Calculated properties

- wurtzite lithium bromide: HSE06 calculated smallest valence-to-conduction band separation at the same k-point 6.15 eV; vs measured: LiBr (Fm-3m): optical gap = 7.2 eV (lowest absorption peak)
- Sc4Ni3Zn (space group P4/mmm): r²SCAN DOS at the Fermi level 0.69 per eV per atom
- CrSCl, sheet: r2SCAN+rVV10 (remark: doubtful) electron affinity (EA) 4.87 eV
- Hf4Zn3Al (space group Pmm2): r²SCAN calculated band gap 0.00 eV
- CaTaVO6 (space group Cm): GW (G₀W₀@r2SCAN) calculated band gap 4.41 eV
- Hg2PoTe (space group P2/m): HSE06 with spin-orbit coupling energy gap Eg from HSE06 with spin-orbit interaction 0.04 eV, E_inv (HSE06, negative for inverted bands) 0.29 eV, HSE06 topologically non-trivial gap 0.00 eV
- ScFeO3 (space group Amm2), cell parameters taken from TiFeO3: mBEEF max. atomic spin moment ms 4.085 μB; vs measured: unstrained ScFeO3 (R3c): ordered moment = 3.71 μB (for Fe, roughly, at 5 K)
- Hf2Ti3N4 (space group P-3m1): r²SCAN modulus of rigidity 143 GPa, Young's modulus E 358 GPa, Poisson ratio (ν) 0.25, crystal density 8.96 g/cm³, B 242 GPa